## rhombohedral sulphur
rev-vdW-DF2 results
calculated minimum direct band gap: 1.949 eV

## Sr₂Bi₂O₂Se₃ in C2/m
r2SCAN0 results
calculated minimum direct band gap: 2.649 eV

## SrGeF in R3̄m, +2.25% shear strain between [1-100] and [11-20]
DSH results
calculated minimum direct band gap: 1.205 eV

## thallous nitrate in R3m, on the lattice of KNO3
DFT-PBEsol results
calculated minimum direct band gap: 3.019 eV

## Ca₃GeO in Imma, +1.5% biaxial strain in the (001) plane
DFT-HSE06 results
calculated minimum direct band gap: 0.594 eV
E_strained − E_unstrained: 4.150 meV/atom
half-trace of the in-plane stress tensor (compression negative): 2.050 GPa
experimental value: unstrained Ca3GeO (Imma): band gap = 0.8 eV (powder, diffuse reflectance)

## KIBr2 in R-3m
HSEsol results
calculated minimum direct band gap: 3.185 eV
hole effective mass (harmonic mean over directions): 1.210 m_e
C11: 15.01 GPa
C12: 13.00 GPa
C13: 6.51 GPa
C33: 14.25 GPa

## PbMgS₂ in P3m1, at 2 GPa
HSE06@PBE results
calculated minimum direct band gap: 2.119 eV

## ZnY2GeO6 in R-3
MS1 results
calculated minimum direct band gap: 4.044 eV

## PbMgC₂O₆ in R3̄
DFT-PBEsol results
calculated minimum direct band gap: 4.406 eV

## orthorhombic tungstic oxide in Pbcn
DFT-HSE06 results
calculated minimum direct band gap: 2.840 eV
experimental value: WO3 (P21/c): smallest direct gap = 3.5 eV (direct optical gap, photoelectrochemical)

## Cd₂Zn₃Te₅ in I4̄m2
r2SCAN+rVV10 results
calculated minimum direct band gap: 1.452 eV
experimental value: Cd0.4Zn0.6Te (alloy, zinc blende, F-43m): optical gap = 1.7 eV (film, direct; thermally evaporated, annealed at 400 C in Ar, UV-VIS-NIR spectroscopy)

## stannite Cu₂CdSiTe₄ in I4̄2m, +0.5% biaxial strain in the (001) plane
evGW@r2SCAN results
calculated minimum direct band gap: 1.157 eV

## YMoN₃ in Ama2
DFT-PBEsol results
calculated minimum direct band gap: 1.250 eV

## BiRhBr₆ in C2
HSE06+D3(BJ) results
calculated minimum direct band gap: 2.477 eV
hole effective mass (harmonic mean over directions): 1.632 m_e

## Ag₈SF₆ in R3̄, +1% biaxial strain in the (10-10) plane
r2SCANh+SOC results
calculated minimum direct band gap: 1.114 eV
E_strained − E_unstrained: 0.328 meV/atom
half-trace of the in-plane stress tensor (compression negative): 0.306 GPa

## LuBiO₂I₂ in P4mm
rVV10 results
calculated minimum direct band gap: 2.087 eV

## In₄GaP₅ in I4̄, on the lattice of In4GaAs5
r2SCAN0 results
calculated minimum direct band gap: 1.749 eV
experimental value: unstrained Ga0.2In0.8P (alloy, F-43m): band gap = 1.54 eV (single crystal, 300 K, direct, absorption)

## RbAuF₆ in R3̄
DFT-HSE06 results
calculated minimum direct band gap: 4.517 eV

## Hf3N4 in C2/m
DFT-PBEsol results
calculated minimum direct band gap: 0.936 eV
experimental value: Hf3N4 (cubic (c-Hf3N4), I-43d): band gap = 1.8 eV

## PbCO3 in Pmmn, at 2 GPa
DFT-HSE06 results
calculated minimum direct band gap: 5.272 eV
experimental value: PbCO3 (Pnma) at ambient pressure: band gap = 4.4 eV

## Na₃Ba₃Sb₂Bi in P6̄2m, +2.4% shear strain between [11-20] and [0001]
DFT-HSE06 results
calculated minimum direct band gap: 1.254 eV
hole effective mass (harmonic mean over directions): 0.269 m_e
E_strained − E_unstrained: 1.506 meV/atom
σ_shear: 0.557 GPa

## ZnWN₂ in P6₃mc, at 5 GPa
DFT-HSE06 results
remark: doubtful
calculated minimum direct band gap: 2.017 eV

## Bi4S2TeSeCl4 in Cm
HSE06+D3 results
calculated minimum direct band gap: 1.942 eV

## NbSeSH in R3m, -4.5% uniaxial strain along [11-20], other dimensions held
DD-r2SCANH results
calculated minimum direct band gap: 2.974 eV

## GeSb2S4 in R3m, -1.6% biaxial strain in the (0001) plane
PBEsol0 results
calculated minimum direct band gap: 0.658 eV

## Ag2ZrCl6 in R-3, (0001) surface, 17.5 Å film
DFT-HSE06 results
calculated minimum direct band gap: 3.993 eV

## CFN in Pmmn, at 1.5 GPa
HSE06+D3 results
calculated minimum direct band gap: 7.067 eV
hole effective mass (harmonic mean over directions): 1.730 m_e

## zinc peroxide in Pa3̄, +2% biaxial strain in the (001) plane
DFT-r2SCAN results
calculated minimum direct band gap: 2.927 eV

## gallium monoxide in Immm, +3% biaxial strain in the (001) plane
DFT-HSE06 results
calculated minimum direct band gap: 2.673 eV

## CsPbIrH₆ in P3m1
DFT-r2SCAN results
calculated minimum direct band gap: 2.531 eV

## Ag2TeCl6 in R-3, +1% biaxial strain in the (11-20) plane, other dimensions held
HSE06+D3(BJ) results
calculated minimum direct band gap: 3.582 eV

## MgCu₂SnSe₄ in P4̄2m
DFT-HSE06 results
remark: doubtful
calculated minimum direct band gap: 0.662 eV